LDA run on Mg3BN3 (P4/mmm), -2.4% uniaxial strain along [001] (remark: doubtful: the gap is so narrow that the bands may be crossed or inverted) finished: calculated smallest direct gap = 0.237 eV
HSE06+D3 run on SiP, 2D sheet, bilayer, parallel stacking, P over Si finished: calculated smallest direct gap = 2.751 eV, binding energy of the two layers = 0.212 J/m²
HISS run on Y3AlSb4 (R3m, no. 160) finished: calculated smallest direct gap = 1.742 eV
HSE06 run on Ba2SrH3O3Br3 (R3, no. 146), +2% strain applied along the [11-20] axis finished: calculated smallest direct gap = 5.467 eV
HSE06 run on TaOsSb (F-43m, no. 216), (110) surface plane, slab thickness = 10.9 Å finished: calculated smallest direct gap = 0.468 eV
PBEsol run on Al4SnSiTe2 (I-4, no. 82), biaxially strained by -1% in the (001) plane finished: calculated smallest direct gap = 0.919 eV
M06-2X run on wurtzite MgSe (P63mc) finished: calculated smallest direct gap = 5.801 eV; vs measured: MgSe (zincblende, F-43m): band gap 4.0 eV
r2SCANh run on SiS2 (Pnnm, no. 58) finished: calculated smallest direct gap = 2.059 eV
HSE06 run on ZnMoN2 (P63/mmc), +1.5% biaxial strain in the (10-10) plane finished: calculated smallest direct gap = 2.237 eV, energy relative to the unstrained cell = 7.379 meV/atom, mean in-plane stress, positive in tension = 7.946 GPa
HSE03 run on Al2BAs3 (Imm2, no. 44), biaxially strained by +0.5% in the (100) plane finished: calculated smallest direct gap = 1.578 eV, energy relative to the unstrained cell = 0.657 meV/atom, mean in-plane stress, positive in tension = 1.087 GPa
HSEsol run on Al2BP2As (P3m1), -1.5% biaxial strain in the (10-10) plane finished: calculated smallest direct gap = 1.968 eV
PBEsol run on chalcopyrite AgAlS2 finished: calculated smallest direct gap = 1.832 eV; vs measured: band gap 3.19 eV (single crystal, 300 K, thermoreflectance)